DFT results

Crystal; Space group; Case; Method; Result; experiment
monoclinic vanadium oxyhydroxide; Pc, no. 7; -; r²SCAN+D4; enthalpy of formation -2.09 eV atom⁻¹; -
cubic niobium carbide; -; 5 GPa; DFT (PBEsol); "D(E) averaged from about 0.2 eV below to about 0.2 eV above EF 0.355 states/eV per atom; mean Fermi velocity ⟨vF⟩ 8.307 10⁵ m/s; G_Hill 221.8 GPa; isotropic Young's modulus in the Voigt–Reuss–Hill (VRH) scheme 547.4 GPa; C11 766.3 GPa; C12 131.0 GPa"; "NbC (Fm-3m) at ambient pressure: shear modulus 167 GPa (average shear modulus), Young's modulus 429 GPa (polycrystal, 300 K, nanoindentation); NbC (rock salt, Fm-3m) at ambient pressure: C11 620 GPa (single crystal), C12 200 GPa (single crystal)"
ZnTe with Li impurities at 10^17.65 cm⁻³, grown at 600 °C under conditions corresponding to 1 on a scale from anion-poor (0) to anion-rich (1); -; -; VASP (PBEsol); "base-10 logarithm of the hole concentration per cm³ 18.46; acceptor depth 0.0447 eV; log₁₀(solubility/cm⁻³) 20.29; supersaturation Δμ -0.692 eV"; -
galena (PbS); Fm-3m; +3% biaxial strain in the (001) plane; r2SCAN meta-GGA; cell volume per atom 28.1 Å3/atom; unstrained PbS (Fm-3m): volume 26.15 Å³/atom (diffraction)
trigonal YScN2; P3m1, no. 156; -; DFT-LDA; "min. optical phonon freq. at Γ (imag. as negative) 228.8 cm⁻¹; mean high-frequency relative permittivity 7.253; static refractive index n(0) averaged over directions 2.693"; -
tetragonal Pd2SI2; I4_1/amd, no. 141; -; r2SCAN meta-GGA; cell volume per atom 30.6 Å3/atom; -
orthorhombic BePbSeS; Pmm2, no. 25; in the unit cell of BeCdSeS; DFT-LDA; D(E) averaged from about 0.2 eV below to about 0.2 eV above EF 0.136 states/eV per atom; -
rhombohedral CsReF6; R-3m, no. 166; -; DFT (PBE); "maximum local magnetic moment 0.92 μB; μ0M 0.14 T; spin polarization ratio at the Fermi energy (absolute value) 100 %; magnetic energy difference ΔE = E_other − EFM (lowest-energy other order) 2 meV per magnetic atom"; -
GaAl2NSb2; Cm; -; DFT (PBEsol); Debye temperature from elastic wave velocities 321.8 K; -
hexagonal diamond silicon; -; -; RPBE; min. optical phonon freq. at Γ (imag. as negative) 106.6 cm⁻¹; -
tetragonal Mn2TlAsTe; P4mm, no. 99; -; r2SCAN meta-GGA; "degree of spin polarisation of a current flowing in the best direction 0.0 %; maximal altermagnetic spin-splitting energy 0.00 eV; average altermagnetic spin splitting 0.000 eV; altermagnetic (AM) stabilisation energy ΔE = min(E_non-AM) − min(EAM) -2.4 meV per magnetic atom"; -
NiPd; P4/nmm; -; r2SCAN meta-GGA; "maximum local magnetic moment 0.91 μB; μ0M 0.47 T; spin polarization ratio at the Fermi energy (absolute value) 53 %; magnetic energy difference ΔE = E_other − EFM (lowest-energy other order) 9 meV per magnetic atom"; -